Simulation summary

* Ba2SrB2S6 (C2/m), electrons: HSE06 + SOC maximum power factor per unit relaxation time (PF/τ) at 300 K 6.9 ×10¹⁰ W/(m K² s), maximum power factor per unit relaxation time (PF/τ) at 600 K 19 ×10¹⁰ W/(m K² s), maximum power factor per unit relaxation time (PF/τ) at 900 K 28 ×10¹⁰ W/(m K² s)
* alpha-zinc pyrovanadate, (111) slab, top layer O, then O, O and ZnV$_2$O, from the bulk band edges: r2SCAN surface electron affinity χ 5.57 eV
* triclinic C$_{17}$H$_{14}$O$_3$S$_2$ (P$\bar{1}$): HSE06 calculated E$_g$ (direct) 3.77 eV, calculated fundamental gap including spin–orbit effects 3.65 eV
* rhombohedral ordered Ba$_{0.5}$Ca$_{0.5}$F (R$\bar{3}$m), (10$\bar{1}$0) slab, d$_{slab}$ = 7.5 Å: HSEsol (remark: doubtful: it includes the strain energy of another functional's geometry) specific surface energy 0.51 J m⁻²
* Fr3Rb2AtO6 (C2/m): r2SCAN energy offset between the first and second valence bands 0.00 eV
* triclinic ordered Ga$_{0.5}$Al$_{1.5}$O$_3$ (P$\bar{1}$), aluminum 2p core state, reference: aluminium, in space group 225: r2SCAN binding energy with respect to the top of the valence band 72.26 eV, core-level shift (CLS) -0.44 eV, core-level shift excluding final-state screening -2.95 eV, screening contribution to ΔE$_B$ 2.51 eV
* tetragonal MgNi$_8$ (I4/mmm), using the Ni$_8$Al cell parameters: SCAN+rVV10 electronic DOS in a window of about ±0.2 eV centered on the Fermi energy 0.955 states/eV per atom, spin polarization P close to the Fermi level -65.74 %, largest atomic spin magnetic moment 0.610 μ_B
* orthorhombic NiNa$_3$H$_5$ (Cmcm): r2SCAN energy offset between the first and second valence bands 0.31 eV
* trigonal Zn$_2$Mn$_4$CN (P$\bar{3}$m1): r2SCAN G-modulus 90.3 GPa, elastic modulus (E) 214 GPa, ν 0.19, calculated density 6.75 g/cc, incompressibility K 115 GPa, universal elastic anisotropy (A$_U$) 0.03
* cubic IrCr$_3$ (Pm$\bar{3}$n), under 10 GPa: LDA atomic volume 11.5 Å^3/atom [observed: IrCr3 (Pm-3n) at ambient pressure: volume 12.85 Å³/atom (diffraction)]
* monoclinic ordered HfTe$_{0.5}$SeS$_{0.5}$ (P2/m): r2SCAN total magnetic moment per atom 0.00 μB/atom
* rhombohedral CoZnLa$_2$O$_6$ (R$\bar{3}$): r²SCAN+U average partial charge on lanthanum by Bader partitioning 2.16 e, average partial charge on zinc by Bader partitioning 1.41 e, average partial charge on cobalt by Bader partitioning 1.66 e, average partial charge on oxygen by Bader partitioning -1.23 e
* monoclinic Ti$_2$CrNaO$_6$ (C2/c): r²SCAN+U E_above_hull 43 meV atom⁻¹, calculated density 3.59 g/cc
* TlAlMo2O8 (P-3m1): r2SCAN mean Tl Bader volume 28.0 Å^3, mean Al Bader volume 3.2 Å^3, mean Mo Bader volume 11.4 Å^3, mean O Bader volume 17.1 Å^3
* triclinic C$_{28}$H$_{24}$N$_2$O$_4$S$_4$ (P$\bar{1}$), under 0.5 GPa: HLE16 electron effective mass m* 2.47 m_0
* orthorhombic Th$_5$GeS$_4$ (Immm): r2SCAN calculated density 9.25 g/cc, energy above the convex hull of competing phases 6 meV atom⁻¹, E$_{coh}$ 6.36 eV atom⁻¹, DOS at E$_F$ 0.58 per eV per atom
* tetragonal GaNi$_9$Sb$_2$ (P4/mmm): r2SCAN ε″ (interband, 0.5 eV) 30, ε″ (interband, 0.75 eV) 54, ε″ (interband, 1 eV) 62, ε″ (interband, 1.25 eV) 58, ε″ (interband, 1.5 eV) 46, ε″ (interband, 2 eV) 21
* monoclinic C$_{12}$H$_8$CdI$_2$N$_4$O (P2$_1$): r2SCAN E$_g$ (r2SCAN, no SOC) 2.12 eV
* rhombohedral SnRh$_4$Hf$_2$Mg (R$\bar{3}$m): r2SCAN plasma energy ħω_p 3.74 eV, root mean square (RMS) electron velocity on the Fermi surface 3.85 ×10⁵ m/s, λ × ρ$_0$ 14.9 ×10⁻¹⁶ Ω m², ω$_p$,min 3.74 eV, largest principal plasma frequency 3.75 eV, product of bulk resistivity and mean free path (ρ$_{0λ}$) along the optimal axis 14.8 ×10⁻¹⁶ Ω m²
* monoclinic Zn$_7$Co$_5$Ca (C2), neutral Zn-site vacancy (next to 1 Ca, 6 Co and 7 Zn), 26-atom host supercell: r2SCAN mean outward relaxation of the nearest neighbours around the defect -0.021 Å, maximum host-atom displacement Δr$_{max}$ 0.145 Å
* orthorhombic Y$_3$AsO$_7$ (Cmcm): r2SCAN G-modulus 100 GPa, elastic modulus (E) 254 GPa, ν 0.26, calculated density 5.53 g/cc, incompressibility K 179 GPa, universal elastic anisotropy (A$_U$) 0.09
* tetragonal ordered Hf$_{0.2}$Zr$_{0.8}$C (I4/mmm): r²SCAN, intrinsic part, bands filled at 300 K r²SCAN intrinsic SHC for a spin current polarized along its flow direction 149 ħ/e S/cm, spin-Hall conductivity (SHC) at the r²SCAN level -218 ħ/e S/cm
* Ca2AlVO5 (Cm), at 300 K: r²SCAN+U force from third-order IFCs as % of that from second-order IFCs at classical thermal displacements 15, percentage contribution of four-phonon processes to the scattering of heat-carrying phonons 11, Wigner coherence term as a percentage of total κ$_L$ 18
* orthorhombic Cd$_3$PdPt$_2$LaCa$_2$ (Amm2): vdW-DF-cx (remark: doubtful: it includes the strain energy of another functional's geometry) formation enthalpy -0.75 eV atom⁻¹
* Ni2Al2Se5 (P-3m1): r²SCAN+rVV10 basal-plane hole effective mass 0.84 m_0
* orthorhombic PdYSrSe$_3$ (Cmcm): r2SCAN width of the energy range where the principal components of Re ε differ in sign 0.00 eV, ⟨ε$_2$^inter⟩ (800–2500 nm) 5.6
* tetragonal NaAlH$_4$ (sodium aluminum hydride) (I4$_1$/a), (001) slab: r2SCAN specific surface energy 0.20 J m⁻²
* Mg3RuW4O16 (P-1): r²SCAN+U formation enthalpy -2.30 eV atom⁻¹
* triclinic Ca$_5$Ge$_3$O$_{11}$ (P$\bar{1}$), electron transport: r²SCAN + SOC maximum power factor per unit relaxation time (PF/τ) at 300 K 2.8 ×10¹⁰ W/(m K² s), maximum power factor per unit relaxation time (PF/τ) at 600 K 7.5 ×10¹⁰ W/(m K² s), maximum power factor per unit relaxation time (PF/τ) at 900 K 13 ×10¹⁰ W/(m K² s)
* orthorhombic Ta$_3$N$_5$ (tantalum(V) nitride) (Cmcm), +2.25% equibiaxial strain in (010), other strain components zero: PET-OMAD-S (machine-learned potential) total energy per atom referenced to zero strain 22.21 meV atom⁻¹, average in-plane stress (tensile positive) 11.83 GPa
* monoclinic LaCsP$_4$O$_{12}$ (P2$_1$): r2SCAN cell parameter a 7.273 Å, b 9.354 Å, lattice parameter c 8.898 Å, crystallographic angle β 99.42 degrees
* tetragonal In$_2$Ni$_9$Fe (P4/mmm): r2SCAN average partial charge on iron by Bader partitioning 0.52 e, average partial charge on nickel by Bader partitioning -0.18 e, average partial charge on indium by Bader partitioning 0.53 e